1. trigonal chromium hafnium tungsten nitride (CrHfWN3) in P3m1: DFT-r2SCAN (remark: without LO-TO splitting) highest phonon wavenumber at q = 0 (without LO–TO splitting) 640 cm^-1
2. rhombohedral Ag1 I1 O2 Sr2 in R-3m, using the Sr2AgO2Br cell parameters: DFT-r2SCAN (remark: without LO-TO splitting) highest phonon wavenumber at q = 0 (without LO–TO splitting) 568 cm^-1
3. tetragonal Pt-Ni-Pb compound PtNi2Pb in I-4m2, using the PtNi2Ga cell parameters: DFT-r2SCAN (remark: without LO-TO splitting) highest phonon wavenumber at q = 0 (without LO–TO splitting) 278 cm^-1
4. Heusler Co2MnGa in Fm-3m: DFT-r2SCAN (remark: without LO-TO splitting) highest phonon wavenumber at q = 0 (without LO–TO splitting) 276 cm^-1 [expt.: Co2MnGa (Fm-3m): highest zone-centre phonon = 260 cm⁻¹ (film, room-temperature infrared reflectance and transmittance)]
5. tetragonal calcium copper telluride (CaCuTe2) in P4/mmm: MACE-MPA-0 (machine-learned potential) (remark: without LO-TO splitting) highest phonon wavenumber at q = 0 (without LO–TO splitting) 207 cm^-1
6. orthorhombic As4 In5 Sb1 in Imm2: DFT-r2SCAN (remark: without LO-TO splitting) highest phonon wavenumber at q = 0 (without LO–TO splitting) 220 cm^-1
7. tetragonal Fe-Cd-Ag compound FeCd2Ag in P4/mmm, +2% biaxial strain parallel to (001): DFT-r2SCAN (remark: doubtful: the differences between the cells may be largely numerical noise or rounding; without LO-TO splitting) highest phonon wavenumber at q = 0 (without LO–TO splitting) 193 cm^-1
8. tetragonal Fe-Pd-Al compound FePdAl2 in P4/mmm: DFT-PBEsol (remark: without LO-TO splitting) highest phonon wavenumber at q = 0 (without LO–TO splitting) 427 cm^-1